Formula  Symmetry  Case  measured  Method  Sommerfeld parameter γ [mJ/(mol K²)]
monoclinic VMoS3Se  Pm  cell parameters taken from HfVS3Se  -  PBEsol+DMFT  13.644
RuAl2  I4/mmm  -  -  PBEsol+DMFT  0.645
trigonal In2PdNi2  P3m1  cell parameters taken from Ni2CuIn2  -  PBEsol+DMFT  7.530
(11-20) rhombohedral Cu2Ni3Ru2 surface  R3m  d_slab = 3.9 Å  -  PBEsol+DMFT  40.194
tetragonal ZrNiGeAs  P4/nmm  under 8 GPa  -  PBEsol+DMFT  7.944
orthorhombic RuMnLaP2  F222  -  -  PBEsol+DMFT  7.025
tetragonal iron monosulfide (FeS)  P4/nmm  -  Sommerfeld coefficient = 5.1 mJ/(mol K²) (at a low temperature, from the heat capacity, on a single crystal)  PBEsol+DMFT  3.122
(0001) hexagonal triiron silicide surface (Fe3Si)  P6_3/mmc  d_slab = 8.1 Å  -  PBEsol+DMFT  84.36
cubic VSi  P2_13  -  -  PBEsol+DMFT  2.754
monoclinic chromium diarsenide (CrAs2)  C2/m  under uniaxial strain of +3% in the [001] direction  -  PBEsol+DMFT  4.350
NiCu6  P-1  -  -  PBEsol+DMFT  8.638
tetragonal InNi2Lu2  P4/mbm  -  -  PBEsol+DMFT  6.820
tetragonal Al4Co5Ti  P4/mmm  -  -  PBEsol+DMFT  21.86
CoNi2Cu2  I4mm  -  -  PBEsol+DMFT  74.10
monoclinic VHf2Te6  C2/m  -  -  PBEsol+DMFT  54.594
V2Ni3Pd3  Pmmm  1 + 1 superlattice  -  PBEsol+DMFT  21.392
rhombohedral Cu3Mg2S4Te  R3m  under uniaxial strain of -3% in the [0001] direction  -  PBEsol+DMFT  14.47
hexagonal Co5Ti  P-62m  -  -  PBEsol+DMFT  54.264
tetragonal Ru4TaGe3  I4/mmm  -  -  PBEsol+DMFT  13.344
Ni5SiSe2  I4/mmm  sheet, 1 layer  -  PBEsol+DMFT  11.824
Ti2TaBi  P4/mmm  -  -  PBEsol+DMFT  8.412
orthorhombic NiAuLaCa  Amm2  -  -  PBEsol+DMFT  7.640
Nb5Se4  I4/m  -  Sommerfeld coefficient = 18.09 mJ/(mol K²) (at a low temperature, by heat capacity, on a polycrystal)  PBEsol+DMFT  12.087
Al2MoVN4  P3m1  -  -  PBEsol+DMFT  7.792